{"compound": "β-Si3N4", "space_group": "P63/m", "method": "r²SCAN", "minimum optical phonon frequency ω_min at the Γ point (imaginary modes negative) [1/cm]": 185.0, "average lattice thermal conductivity at 300 K [W/(m K)]": 196.7, "κ_L (⊥ c, 300 K) [W/(m K)]": 134.9, "lattice thermal conductivity in the c direction at 300 K [W/(m K)]": 320.1, "κ_l,avg (300 K, no isotope scattering) [W/(m K)]": 207.1, "expt.": "thermal conductivity 20 W/(m K) (ceramic, 298 K, hot-pressed 1900 °C, 4 wt% Y2O3 additive), thermal conductivity 69 W/(m K) (in the basal plane, 300 K), thermal conductivity 180 W/(m K) (along c, 300 K)"}
{"compound": "LaLuO3", "space_group": "Pnma", "system": "-1% biaxial strain in the (001) plane", "method": "r²SCAN", "minimum optical phonon frequency ω_min at the Γ point (imaginary modes negative) [1/cm]": 74.07, "relative permittivity ε_r (electronic contribution, averaged over directions)": 4.376, "isotropically averaged refractive index n(λ → ∞)": 2.092}
{"compound": "D022 TaNi3", "space_group": "No. 139", "system": "-1.2% biaxial strain in the (100) plane", "method": "GGA-PBEsol", "minimum optical phonon frequency ω_min at the Γ point (imaginary modes negative) [1/cm]": 171.3}
{"compound": "rhombohedral ScCuO2", "system": "-0.8% uniaxial strain along [1-100]", "method": "r2SCAN+D3(BJ)-ATM", "minimum optical phonon frequency ω_min at the Γ point (imaginary modes negative) [1/cm]": 137.5, "relative permittivity ε_r (electronic contribution, averaged over directions)": 5.543, "isotropically averaged refractive index n(λ → ∞)": 2.354}
{"compound": "4H-Ag", "space_group": "P63/mmc", "system": "-2% biaxial strain in the (0001) plane", "method": "DFT-LDA", "minimum optical phonon frequency ω_min at the Γ point (imaginary modes negative) [1/cm]": 50.39}
{"compound": "In2GaAlP3Bi", "space_group": "No. 8", "method": "GGA-PBEsol", "minimum optical phonon frequency ω_min at the Γ point (imaginary modes negative) [1/cm]": 45.00}
{"compound": "CdZn3Se2Te2", "space_group": "No. 6", "system": "-2.4% biaxial strain in the (010) plane", "method": "PET-MAD-S 1.6 (machine-learned potential)", "minimum optical phonon frequency ω_min at the Γ point (imaginary modes negative) [1/cm]": 39.93}
{"compound": "TaRh", "space_group": "P4/mmm", "system": "on the lattice of TaPt", "method": "GGA-PBEsol", "minimum optical phonon frequency ω_min at the Γ point (imaginary modes negative) [1/cm]": 122.8}
{"compound": "PdAl2", "space_group": "No. 225", "method": "r²SCAN", "minimum optical phonon frequency ω_min at the Γ point (imaginary modes negative) [1/cm]": 241.1}
{"compound": "Zn4SSe3", "space_group": "No. 115", "method": "GGA-PBEsol", "minimum optical phonon frequency ω_min at the Γ point (imaginary modes negative) [1/cm]": 59.90, "average lattice thermal conductivity at 300 K [W/(m K)]": 15.70, "κ_L (⊥ c, 300 K) [W/(m K)]": 16.50, "lattice thermal conductivity in the c direction at 300 K [W/(m K)]": 14.11, "κ_l,avg (300 K, no isotope scattering) [W/(m K)]": 16.31}
{"compound": "AgGa3As2S2", "space_group": "P-4m2", "method": "optB88-vdW", "minimum optical phonon frequency ω_min at the Γ point (imaginary modes negative) [1/cm]": -76.41}
{"compound": "MgAgCl3", "space_group": "No. 148", "system": "+4.5% biaxial strain in the (0001) plane", "method": "r²SCAN", "minimum optical phonon frequency ω_min at the Γ point (imaginary modes negative) [1/cm]": 17.08, "relative permittivity ε_r (electronic contribution, averaged over directions)": 3.212, "isotropically averaged refractive index n(λ → ∞)": 1.792, "optical birefringence (extraordinary minus ordinary)": -0.085}